Calculated properties

When Rh_Fe in InFeF3 (space group #221) (1 in 7) is calculated with PBEsol (remark: doubtful), the lattice constant a is 4.158 Å, the average of the 6 shortest interatomic distances from the doping site is 2.303 Å and the volume change per atom is 1.826 %. We ran PBEsol on Cd_Ag in CoAg (space group #164) (1 in 18) and found that its lattice constant a is 2.691 Å, its c-axis length is 8.781 Å, its average of the 12 shortest interatomic distances from the doping site is 2.774 Å and its volume change per atom is 0.433 %. We ran r²SCAN on Ba2GaNbO6 (space group #225) and found that its lattice constant a is 8.064 Å, its theoretical density is 6.755 g/cc, its mean nearest-neighbor separation is 2.175 Å, its shortest Nb–neighbor distance in the first coordination shell is 2.003 Å and its longest Nb–X distance (X = first-shell neighbor) is 2.003 Å. When CsSbN (space group C2/m) is calculated with r²SCAN, the lattice constant a is 9.051 Å, the b-axis lattice constant is 5.224 Å, the c-axis length is 9.644 Å, the theoretical density is 4.049 g/cc, the mean nearest-neighbor separation is 2.481 Å and the average distance between Sb and its 3 nearest neighbours is 3.017 Å. When Sn4PbSe5 (space group #87) (at 4 GPa) is calculated with PBEsol, the lattice constant a is 9.267 Å, the c-axis length is 5.857 Å, the theoretical density is 7.110 g/cc, the mean nearest-neighbor separation is 2.906 Å, the shortest Sn–neighbor distance in the first coordination shell is 2.900 Å and the longest Sn–X distance (X = first-shell neighbor) is 2.933 Å. When hexagonal tungsten monocarbide is calculated with r²SCAN+D3, the lattice constant a is 2.904 Å and the c-axis length is 2.829 Å. As measured, it has a = 2.906, c = 2.837 Å (simple hexagonal, 298 K). When As substituting for S (site 3 of 4) in Cd6ZnS4Se3 (space group R3m) (1 in 12) is calculated with r²SCAN, the lattice constant a is 4.174 Å, the c-axis length is 72.65 Å, the average of the 4 shortest interatomic distances from the doping site is 2.587 Å and the volume change per atom is 0.542 %. We ran r²SCAN on Li_Mg in MgCdZn4O6 (space group #6) (1 in 4) and found that its lattice constant a is 5.661 Å, its b-axis lattice constant is 3.255 Å, its c-axis length is 8.057 Å, its average of the 4 shortest interatomic distances from the doping site is 2.011 Å and its volume change per atom is -0.722 %. When FePt5 (space group #12) (-2% biaxial strain in the (100) plane) is calculated with PBEsol, the lattice constant a is 12.26 Å, the b-axis lattice constant is 2.681 Å, the c-axis length is 5.369 Å, the theoretical density is 19.91 g/cc, the mean nearest-neighbor separation is 2.662 Å and the shortest Fe–neighbor distance in the first coordination shell is 2.681 Å. We ran r²SCAN on Y_Ca in calcium fluorotitanate (space group #12) (1 in 4) and found that its lattice constant a is 10.09 Å, its b-axis lattice constant is 5.833 Å, its c-axis length is 5.829 Å, its average of the 6 shortest interatomic distances from the doping site is 2.175 Å and its volume change per atom is 0.256 %. When monoclinic Nb12WO33 (-0.5% biaxial strain in the (100) plane) is calculated with HSE06, the lattice constant a is 22.43 Å, the b-axis lattice constant is 3.790 Å, the c-axis length is 17.69 Å, the theoretical density is 4.822 g/cc, the mean nearest-neighbor separation is 1.842 Å and the shortest Nb–neighbor distance in the first coordination shell is 1.770 Å. Experiment gives Nb12WO33 (C2) a = 22.3, b = 3.828, c = 17.749 Å (single crystal, single-crystal X-ray diffraction, on the paper's own axes). We ran r²SCAN+D3(BJ) on VPtSe3Te (space group #8) and found that its lattice constant a is 13.15 Å, its b-axis lattice constant is 3.675 Å, its c-axis length is 6.048 Å, its theoretical density is 7.627 g/cc, its mean nearest-neighbor separation is 2.486 Å and its β (conventional cell) is 114.5 °.